ZnLiCsF₆ (P312, #149), sheared by +4.5% between the [112̄0] and [11̄00] axes | PET-OMat-S (machine-learned potential) | lowest zone-center optical phonon frequency (negative if imaginary) 39.85 cm⁻¹
Cu₂SrO₃ (Cmmm, #65), C-on-O substitution (6-fold site), 8.33% C substitution | HISS (remark: doubtful: it relaxed to a cell whose proportions differ from the given one's by over 8%) | N(E) within ~0.4 eV of EF 0.155 states/eV per atom
Al₂Ru (I4/mmm, #139) | r2SCAN | mass per unit volume 6.27 g/cc | energy above the convex hull of competing phases 20 meV per atom | atomization energy per atom 5.25 eV per atom | DOS(EF) 0.03 per eV per atom; vs lab value: Al2Ru (Fddd): density = 6.206 g/cm³ (X-ray)
KSb₅S₈ (Pc, #7), lattice parameters and atomic positions from r2SCAN+rVV10 | G0W0 from HSE06 | computed energy band gap 2.52 eV; vs lab value: optical gap = 1.82 eV (crystalline)
SnZnP₂ (P4̄m2, #115) | HSE06+SOC | intrinsic Seebeck coefficient along the a axis at 600 K -500 μV/K | intrinsic Seebeck coefficient along the a axis at 900 K -314 μV/K | intrinsic c-axis thermopower at 600 K -411 μV/K | intrinsic c-axis thermopower at 900 K -199 μV/K
TiMnO₃ (C2/m, #12) | HSE06 | magnitude of the largest Mn magnetic moment within atomic spheres 4.21 Bohr magnetons; vs lab value: TiMnO3 (R-3): ordered moment = 4.529 μB (for Mn, 5 K, neutron powder diffraction)
InScCa (Pnma, #62) | r2SCAN | calcium 3d density of states at the Fermi energy per eV per calcium atom 0.012 | scandium 3d density of states at the Fermi energy per eV per scandium atom 0.036 | indium 5s density of states at the Fermi energy per eV per indium atom 0.00 | indium 5p density of states at the Fermi energy per eV per indium atom 0.020
GaAu₄Mg₂ (C2/m, #12) | r2SCAN | Fermi-level DOS including spin-orbit effects 0.29 per eV per atom
C10H10N2O6 (P21/c) | r2SCAN+rVV10 | electron effective mass me* along the b direction 12 m0 | electron effective mass along a direction 7° from the reciprocal axis c* 15 m0 | me* at 7° from a 40 m0
TaAlBiO₆ (P312, #149) | r2SCAN | unscreened plasma energy of the conduction electrons 2.55 eV | lowest of the three principal unscreened plasma energies 2.39 eV | lowest-energy plasmon 1.02 eV | interband threshold energy Eib 1.07 eV | optical transparency window width ΔE above the plasmon 0.05 eV | percentage of solar radiation absorbed by an opaque slab 77 %
beta-Pb₃P₂O₈ (R3̄m, #166) | r2SCAN+rVV10 | computed minimum direct band gap 4.00 eV | computed band gap including spin-orbit coupling 3.35 eV
Cd₃MgSe₃Te (P3m1, #156), (112̄0) surface, 10.9 Å thick film | r2SCAN | computed energy band gap 1.80 eV